crystal & symmetry & case & measured & theory & remark & result \\
\hline
CaLi$_2$GeO$_4$ & I$\bar{4}$2m, #121 & Ca-on-Li antisite defect & - & DD-RSH-CAM & - & E(+1/-1) - E$_{VBM}$ 6.81 eV; E$_{CBM}$ - E(+1/-1) 1.38 eV \\
trigonal Nd$_2$O$_2$Se(0001) on top of rhombohedral Al$_2$O$_3$(0001) & - & - & - & r2SCAN+rVV10 with HSE06 band edges & 4f levels left out & valence band step from Al$_2$O$_3$ to Nd$_2$O$_2$Se 1.82 eV; conduction band step from Al$_2$O$_3$ to Nd$_2$O$_2$Se -3.40 eV \\
IrS$_2$ & C2/m, #12 & - & IrS2 (orthorhombic, Pnma): density = 8.43 g/cm³ & r²SCAN & - & shear modulus G 70.8 GPa; E 177 GPa; transverse contraction ratio 0.25; theoretical density 8.52 g/cc; K 102 GPa; universal elastic anisotropy (A$_U$) 1.4 \\
TaSe3 & P21/m & - & - & r2SCAN+rVV10 & - & (ρλ)_max (worst transport axis) 169 ×10⁻¹⁶ Ω m² \\
SnGaRbTe$_3$ & Cmcm, #63 & - & - & r2SCAN+rVV10 & - & n(Rb 4p) per atom summed over filled states 6.0; barycentre of the filled part of the Rb 4p band referenced to the Fermi energy -12.01 eV; n(Ga 4s) per atom summed over filled states 1.2; barycentre of the filled part of the Ga 4s band referenced to the Fermi energy -7.33 eV; n(Ga 4p) per atom summed over filled states 1.9; n(Sn 5s) per atom summed over filled states 1.9 \\
AlZnTa$_4$C$_2$ & P$\bar{6}$m2, #187 & - & - & r²SCAN & - & C11 353 GPa; C12 134 GPa; C13 129 GPa; C33 310 GPa; C44 125 GPa \\
WMnN$_2$ & P6$_3$/mmc, #194 & - & - & HSE06 & - & N(E) within ~0.2 eV of E$_F$ 0.062 states/eV per atom; maximum spin magnetic moment on a single atom 4.112 Bohr magnetons \\
PrPd2Si2 & I4/mmm & (001) surface, ending in half a plane of Pr over Si & - & r²SCAN & - & workfunction 2.46 eV \\
Al$_8$Au$_3$ & Cmmm, #65 & (130) face & - & r²SCAN & - & surface energy 0.96 J/m2 \\
GaIn$_7$Cu$_8$Se$_8$S$_8$ & C2, #5 & - & - & HSEsol & - & volume per atom 22.0 Å³ per atom \\
CuLaTe$_2$ & P2$_1$/c, #14 & - & - & r2SCAN+rVV10 & - & root-mean-square displacement of tellurium atoms along a at 298 K 0.104 Å; root-mean-square displacement of tellurium atoms along b at 298 K 0.093 Å; root-mean-square displacement of tellurium along the c axis at 298 K 0.098 Å \\
GeSe & R-3m & - & - & r2SCAN+D4 & - & shear modulus G 20 GPa; E 49 GPa \\
bcc Ta(110) on an orthorhombic BaSi$_2$O$_5$(100) substrate, fit 2 & - & - & - & r2SCAN+rVV10 & - & minimum atom–atom distance between film and substrate 2.10 Å; interfacial dipole energy 4.10 eV \\
Co$_5$LaP$_3$ & Cmcm, #63 & - & - & r2SCAN + spin-orbit coupling & - & μ₀M_spin 0.32 T \\
Hf$_2$ON$_2$ & P1, #1 & Hf-site Nb, site 1a at 0.51 0.0 0.49 & - & r2SCAN with HSE06 band edges & - & E(+1/0) - E$_{VBM}$ 2.50 eV \\
WSTe/MoSe$_2$ heterobilayer & - & - & - & r2SCAN+rVV10 with HSE06 band edges & - & conduction band step from MoSe$_2$ to WSTe 0.776 eV \\
argutite (GeO$_2$) & - & defect pair of O-site F and a Ge-site vacancy & - & r²SCAN & F_O–v_Ge can rearrange into a lower defect; v_Ge can rearrange into a lower defect & association energy ((F$_{\mathrm{O}}$-V$_{\mathrm{Ge}}$)[-2] from F$_{\mathrm{O}}$[+1] + V$_{\mathrm{Ge}}$[-3], positive if bound) 2.37 eV \\
Fr3K2AgSb2 & R-3m & - & - & PBEsol & - & theoretical largest energy gap near the Fermi level 0.734 eV; theoretical gap between the highest occupied and lowest unoccupied levels 0.734 eV \\
PtS$_4$F & P$\bar{1}$, #2 & p-type transport & - & HSE06 + spin-orbit coupling & - & highest power factor normalised by the relaxation time at 300 K 9.2 ×10¹⁰ W/(m K² s); highest power factor normalised by the relaxation time at 600 K 19 ×10¹⁰ W/(m K² s); highest power factor normalised by the relaxation time at 900 K 25 ×10¹⁰ W/(m K² s) \\
Cu$_2$SiSe$_2$S & Cc, #9 & (110) face & - & r²SCAN & - & surface energy 0.35 J/m2 \\
manganese(II) tungstate & C2/c & - & - & r2SCAN+U shifted to the HSE06 gap & - & photon energy at which the direct absorption coefficient reaches 1 μm⁻¹ 3.36 eV; theoretical excess of the optical onset over the energy gap 0.07 eV; photon energy at which the direct absorption coefficient reaches 10 μm⁻¹ 3.83 eV; direct-transition absorption coefficient α(589 nm) 0.00 per μm; ideal solar cell efficiency η (thickness L = 0.5 μm, direct absorption) 1.8 % \\
RhLa$_6$Ge$_2$ & P$\bar{6}$2m, #189 & - & - & r²SCAN & - & mean Bader atomic volume of lanthanum 26.5 Å^3; mean Bader atomic volume of rhodium 31.7 Å^3; mean Bader atomic volume of germanium 33.8 Å^3 \\
alpha-Al$_2$O$_3$ & - & - & quadrupole coupling = 2.4 MHz (for Al, for ²⁷Al, by nuclear magnetic resonance, on a single crystal) & r²SCAN & - & EFG tensor eigenvalue V$_{zz}$ for Al 0.54 ×10²¹ V/m²; asymmetry parameter η of the Al EFG tensor 0.00; abs(C$_Q$) for Al 1.92 MHz; Al NQR frequency ν$_{NQR}$ (highest line) 0.576 MHz; EFG tensor eigenvalue V$_{zz}$ for O -3.87 ×10²¹ V/m²; asymmetry parameter η of the O EFG tensor 0.51 \\
VTiNaS$_4$ & Cm, #8 & - & - & r²SCAN & - & C46 -3.6 GPa \\
IrRuO$_4$ & I4$_1$md, #109 & neutral O-site vacancy, site 8b at 0 0.19 0.75, O-rich & - & r²SCAN & - & energy of formation 3.89 eV \\
Al$_3$Mo$_2$ & I4/mmm, #139 & -1.2% biaxial strain in the (001) plane & - & PBEsol & - & volume per atom 14.9 Å³ per atom \\
scheelite-type MoSrO$_4$ & I4$_1$/a, #88 & - & - & r²SCAN & - & hole Fröhlich coupling constant 5.7; Fröhlich α for electrons 5.2 \\
Ti2CoNi & Amm2 & - & - & r²SCAN & - & mean Bader effective charge Q$_B$ of Ti 1.31 e; mean Bader effective charge Q$_B$ of Co -1.33 e; mean Bader effective charge Q$_B$ of Ni -1.30 e \\
RbNa2GeF8 & P2/m & - & - & r²SCAN & - & n(Rb 4p) per atom summed over filled states 6.0; mean energy of the filled rubidium 4p states measured from the valence band edge -6.46 eV; n(Ge 4s) per atom summed over filled states 0.5; mean energy of the filled germanium 4s states measured from the valence band edge -6.17 eV; n(Ge 4p) per atom summed over filled states 0.7; mean energy of the filled germanium 4p states measured from the valence band edge -3.45 eV \\
SnCdAsSb & Cc, #9 & - & - & PBEsol & - & ΔE$_f$ -0.03 eV atom⁻¹ \\
InSiP$_3$ & Pnma, #62 & p-type transport & - & HSE06 + spin-orbit coupling & - & highest power factor normalised by the relaxation time at 300 K 5.0 ×10¹⁰ W/(m K² s); highest power factor normalised by the relaxation time at 600 K 13 ×10¹⁰ W/(m K² s); highest power factor normalised by the relaxation time at 900 K 22 ×10¹⁰ W/(m K² s) \\
In$_3$Rh$_4$Hf & I4/mmm, #139 & - & - & r²SCAN & - & DOS at the Fermi level (SOC included) 0.38 per eV per atom \\